Simulation summary

According to HSE06, Rh2ZnPdBi8 (space group I4/mmm, No. 139) has a mean atomic volume of 25.8 Å^3/atom. According to r²SCAN, RhAg3 (space group Cmmm, No. 65) (without spin polarization) has a mean atomic volume of 16.2 Å^3/atom. At the PET-OMat-S (machine-learned potential) level, GeO2 (space group Ama2, No. 40) shows a mean atomic volume of 17.0 Å^3/atom. In experiments on GeO2 (P42/mnm), the volume is 9.22 Å³/atom (diffraction). At the GGA-PBEsol level, normal spinel Mg2SnO4 shows a mean atomic volume of 11.3 Å^3/atom. At the HSE06 level, CdHg3Bi4As4 (space group P3m1, No. 156) shows a mean atomic volume of 28.3 Å^3/atom. At the r²SCAN level, Rh2MnSi (space group P4/mmm, No. 123) shows a mean atomic volume of 13.3 Å^3/atom. At the r2SCAN+rVV10 level, SbSF (space group Pnma) shows a mean atomic volume of 19.2 Å^3/atom. At the PET-OMat-S+D3(BJ) (machine-learned potential) level, C3H6N8 (space group P-1) shows a mean atomic volume of 8.7 Å^3/atom. Measurements on C3H6N8 (P-1) find a volume of 8.57 Å³/atom (150 K, diffraction). At the MACE-MPA-0 (machine-learned potential) level, MgAu4P2 (space group P42/mnm, No. 136) shows a mean atomic volume of 19.1 Å^3/atom. At the rVV10 level, FePt2Co (space group Pmmm, No. 47) shows a mean atomic volume of 14.1 Å^3/atom. At the r2SCAN+rVV10 level, BaAg2Se2 (space group C2/c, No. 15) shows a mean atomic volume of 28.0 Å^3/atom. According to r2SCAN+U, SnV2WO8 (space group Cmmm, No. 65) has a mean atomic volume of 11.1 Å^3/atom. At the r²SCAN level, Zr8Sb (space group I4/mmm) shows a mean atomic volume of 22.8 Å^3/atom. At the r2SCAN+rVV10 level, PuO2(O2)·4H2O (space group C2/c, No. 15) shows a mean atomic volume of 9.3 Å^3/atom. At the r2SCAN50 level, antiperovskite Ca3SnO (space group Pm-3m, No. 221) shows a mean atomic volume of 22.2 Å^3/atom. In experiments on it, the volume is 22.59 Å³/atom (diffraction). According to PBEsol+D3(BJ), Ag2HgGeTe4 (space group I-42m) (+1.5% biaxial strain in the (100) plane) has a mean atomic volume of 30.2 Å^3/atom. According to rev-vdW-DF2, L12 Pt3In (space group Pm-3m) (+0.75% uniaxial strain along [111]) has a mean atomic volume of 16.4 Å^3/atom. In experiments on unstrained Pt3In (Pm-3m), the volume is 15.86 Å³/atom (diffraction). According to LDA, AgAlSiTe3Se (space group P1, No. 1) has a mean atomic volume of 27.1 Å^3/atom. At the SevenNet-l3i5 (machine-learned potential) level, LaLuAl2O6 (space group R32, No. 155) shows a mean atomic volume of 10.6 Å^3/atom. According to r²SCAN, Y2ScIn2 (space group P4/mbm, No. 127) has a mean atomic volume of 27.4 Å^3/atom. According to r2SCAN+rVV10, Cs2NpS2Cl2 (space group I4/mmm, No. 139) has a mean atomic volume of 34.3 Å^3/atom. According to r2SCAN+rVV10, TiSn2As4 (space group C2/m, No. 12) has a mean atomic volume of 22.0 Å^3/atom. According to r²SCAN, Sr2Pd5Cu5 (space group Pmmm, No. 47) has a mean atomic volume of 17.1 Å^3/atom. According to r2SCAN+U, CaMn2Cm2Ti2O12 (space group P1, No. 1) has a mean atomic volume of 11.4 Å^3/atom.